Simulation summary

Compound  Space group  System  Method  Result  measured
orthorhombic Cr1 In1 Mn1 S4  Imma  -  HSE06  calculated minimum direct energy gap 2.25 eV  -
tetragonal ordered Ba0.5Sr0.5TiO3  P4/mmm  -  HSE06  calculated minimum direct energy gap 3.52 eV; calculated E_g (with SOC) 3.29 eV; mass density 5.68 g cm⁻³; energy above the convex hull of competing phases 6 meV per atom  Ba0.5Sr0.5TiO3 (alloy, Pm-3m): optical gap = 3.96 eV (film); Ba0.5Sr0.5TiO3 (alloy, Pm-3m): smallest direct gap = 3.96 eV (film, optical transmittance)
rhombohedral Hg1 Mo1 O8 S2  R-3  -  HSE06  calculated minimum direct energy gap 1.25 eV  -
monoclinic As1 H1 Sr1  P21/m  -  HSE06  calculated minimum direct energy gap 1.39 eV; calculated E_g (with SOC) 1.14 eV  -
orthorhombic ordered In0.5Al0.5Br2  Pnna  -  r2SCAN  calculated minimum direct energy gap 4.06 eV; calculated E_g (with SOC) 3.97 eV  -
monoclinic B1 H2 N1 O1  P21/c  -  HSE06  calculated minimum direct energy gap 5.63 eV  -
YNbN2  P63/mmc  -  HSE06  calculated minimum direct energy gap 0.76 eV  -
orthorhombic Ca1 O6 Pb1 Sn2  Pmc21  -  HSE06  calculated minimum direct energy gap 3.70 eV; calculated E_g (with SOC) 3.12 eV; mass density 7.46 g cm⁻³; energy above the convex hull of competing phases 59 meV per atom  -
tetragonal germanium(IV) selenide  I-42d  -  HSE06  calculated minimum direct energy gap 2.81 eV; mass density 4.45 g cm⁻³; energy above the convex hull of competing phases 25 meV per atom  GeSe2 (P21/c): band gap = 2.5 eV (crystalline); GeSe2 (amorphous): density = 4.16 g/cm³ (293 K)
monoclinic sodium cuprate(III)  C2/m  -  r2SCAN  calculated minimum direct energy gap 1.30 eV  -
C20H18N4O12S2  P-1  -  HSE06  calculated minimum direct energy gap 3.46 eV; calculated E_g (with SOC) 3.46 eV  -
Cu2MgS2  P-3m1  -  HSE06  calculated minimum direct energy gap 2.25 eV; calculated E_g (with SOC) 2.13 eV  -
rhombohedral Bi2Te3  R-3m  -  PBE0  calculated minimum direct energy gap 1.71 eV  smallest direct gap = 0.18 eV
monoclinic Ba1 In2 O4  P21/c  -  HSE06  calculated minimum direct energy gap 2.71 eV; calculated E_g (with SOC) 2.71 eV  band gap = 2.8 eV (monoclinic, powder, diffuse reflectance)
monoclinic titanium trisulphide  P21/m  on the r2SCAN+rVV10 structure  r2SCANh  calculated minimum direct energy gap 1.09 eV  band gap = 0.9 eV (77 K, photocurrent spectroscopy)
triclinic Cl5 O4 Re2  P1  -  HSE06  calculated minimum direct energy gap 2.80 eV  -